First-principles data

At the DFT (r2SCAN) level, AuPdO$_2$ in C2/m, no. 12 shows an incompressibility of 125 GPa.
According to DFT-PBEsol, HfSiSe in P4/nmm, no. 129 has a cell volume per atom of 17.6 Å^3/atom. Measurements on it find a volume of 18.27 Å³/atom (diffraction).
According to DFT (LDA), a neutral Al-site vacancy in Al$_2$CuSe$_4$ in P-42m, no. 111 (28 atoms per supercell) (remark: doubtful: the average over energy may be far from the value at the Fermi level itself, and can even change the other way) has a density of states within about 0.4 eV of the Fermi energy of 0.398 states/eV per atom.
At the r2SCAN shifted to the HSE06 gap level, K$_3$NbOHF$_7$ in C2/c, no. 15 shows a photon energy at which the direct absorption coefficient reaches 1 μm⁻¹ of 6.58 eV, a calculated energy difference ΔE (absorption onset minus band gap) of 0.27 eV, a photon energy at which the direct absorption coefficient reaches 10 μm⁻¹ of 7.47 eV, a direct absorption coefficient at 589 nm of 0.00 per μm and an ideal solar cell efficiency for a 0.5 μm thick absorber with direct absorption only of 0.0 %.
At the DFT (r2SCAN) level, Rh$_4$Sc$_7$Y$_3$ in C2/m, no. 12 shows a density of states at the Fermi energy of 0.78 per eV per atom.
According to r2SCAN with HSE06's shift, amorphous Ge31Sb16Se53 (remark: a learned potential made the glass; this method failed a lab check: Tauc gap, between like materials) has a calculated band gap energy by the Tauc method of 1.056 eV.
According to DFT-PBEsol, AlLaZnIn2 in I-4m2 has a density of states within about 0.2 eV of the Fermi energy of 0.363 states/eV per atom, a ħω_p (directional average) of 3.509 eV, a free-carrier plasma energy in the ab plane of 3.707 eV, an intraband plasma frequency ω$_p$ (E ∥ c) of 3.075 eV, a ρ$_{0λ}$ averaged over transport directions of 23.98 10⁻¹⁶ Ω m² and a ρλ perpendicular to the c-axis of 22.52 10⁻¹⁶ Ω m².
At the DFT (r2SCAN) level, BiMg$_2$O$_6$As in Cmcm, no. 63 (remark: has imaginary modes) shows a high-frequency dielectric constant of 3.43, an optical index n of 1.85, a birefringence magnitude of 0.135, a sub-bandgap reflectance of 0.089, an electronic polarisability of 14.0 Å³ per formula unit and a highest longitudinal-optic (LO) polar mode frequency of 965 cm^-1.